Computed values

NaKCs (space group P4/nmm) by a learned potential, harmonic, on a structure that the potential relaxed and DFT didn't → lowest optical phonon at Γ (negative if imaginary) by a learned potential 15 cm⁻¹, highest phonon at Γ without the LO shift by a learned potential 132 cm⁻¹, lowest phonon among the waves that double the cell (negative if imaginary) by a learned potential -49 cm⁻¹, most imaginary phonon (negative, or 0 if there is none) by a learned potential -49 cm⁻¹, top of the phonon spectrum by a learned potential 132 cm⁻¹
Sr2Pd2GeP (space group P-6m2) by PET-MAD, harmonic (on a structure that the potential relaxed and DFT didn't) → lowest optical phonon at Γ (negative if imaginary) by a learned potential 59 cm⁻¹, highest phonon at Γ without the LO shift by a learned potential 265 cm⁻¹, lowest phonon among the waves that double the cell (negative if imaginary) by a learned potential 37 cm⁻¹, most imaginary phonon (negative, or 0 if there is none) by a learned potential 0 cm⁻¹, top of the phonon spectrum by a learned potential 283 cm⁻¹, mean phonon frequency by a learned potential 137 cm⁻¹
CaNa$_{2}$Ge$_{2}$O$_{6}$ (space group R-3) by a learned potential, harmonic, on a structure that the potential relaxed and DFT didn't → lowest optical phonon at Γ (negative if imaginary) by a learned potential 23 cm⁻¹, highest phonon at Γ without the LO shift by a learned potential 970 cm⁻¹, lowest phonon among the waves that double the cell (negative if imaginary) by a learned potential -59 cm⁻¹, most imaginary phonon (negative, or 0 if there is none) by a learned potential -59 cm⁻¹
Cu$_{3}$NaSe$_{2}$ (space group P4/nmm), element: Cu by a learned potential, harmonic, on a structure that the potential relaxed and DFT didn't → lowest optical phonon at Γ (negative if imaginary) by a learned potential -23 cm⁻¹, highest phonon at Γ without the LO shift by a learned potential 203 cm⁻¹, lowest phonon among the waves that double the cell (negative if imaginary) by a learned potential -27 cm⁻¹, most imaginary phonon (negative, or 0 if there is none) by a learned potential -27 cm⁻¹, top of the phonon spectrum by a learned potential 217 cm⁻¹
V$_{2}$O$_{5}$ (space group I-4) by a learned potential, harmonic, on a structure that the potential relaxed and DFT didn't → lowest optical phonon at Γ (negative if imaginary) by a learned potential -795 cm⁻¹, highest phonon at Γ without the LO shift by a learned potential 1036 cm⁻¹, lowest phonon among the waves that double the cell (negative if imaginary) by a learned potential -795 cm⁻¹, most imaginary phonon (negative, or 0 if there is none) by a learned potential -795 cm⁻¹, top of the phonon spectrum by a learned potential 1039 cm⁻¹ [lab value: V2O5 (Pmmn): highest zone-centre phonon 992 cm⁻¹ (Raman spectroscopy)]
Au$_{2}$PdNb (space group Pmmn), element: Au by a learned potential, harmonic, on a structure that the potential relaxed and DFT didn't → lowest optical phonon at Γ (negative if imaginary) by a learned potential 76 cm⁻¹, highest phonon at Γ without the LO shift by a learned potential 210 cm⁻¹, lowest phonon among the waves that double the cell (negative if imaginary) by a learned potential 56 cm⁻¹, most imaginary phonon (negative, or 0 if there is none) by a learned potential 0 cm⁻¹, top of the phonon spectrum by a learned potential 214 cm⁻¹, mean phonon frequency by a learned potential 133 cm⁻¹
ordered Ba$_{0.2}$Sr$_{0.8}$O (space group I4/mmm) by a learned potential, harmonic, on a structure that the potential relaxed and DFT didn't → lowest optical phonon at Γ (negative if imaginary) by a learned potential 67 cm⁻¹, highest phonon at Γ without the LO shift by a learned potential 456 cm⁻¹, lowest phonon among the waves that double the cell (negative if imaginary) by a learned potential 38 cm⁻¹, most imaginary phonon (negative, or 0 if there is none) by a learned potential 0 cm⁻¹, top of the phonon spectrum by a learned potential 506 cm⁻¹, mean phonon frequency by a learned potential 212 cm⁻¹
TlCuHfTe3 (space group Cmcm), element: Tl by a learned potential, harmonic, on a structure that the potential relaxed and DFT didn't → lowest optical phonon at Γ (negative if imaginary) by a learned potential 17 cm⁻¹, highest phonon at Γ without the LO shift by a learned potential 177 cm⁻¹, lowest phonon among the waves that double the cell (negative if imaginary) by a learned potential -16 cm⁻¹, most imaginary phonon (negative, or 0 if there is none) by a learned potential -16 cm⁻¹, top of the phonon spectrum by a learned potential 184 cm⁻¹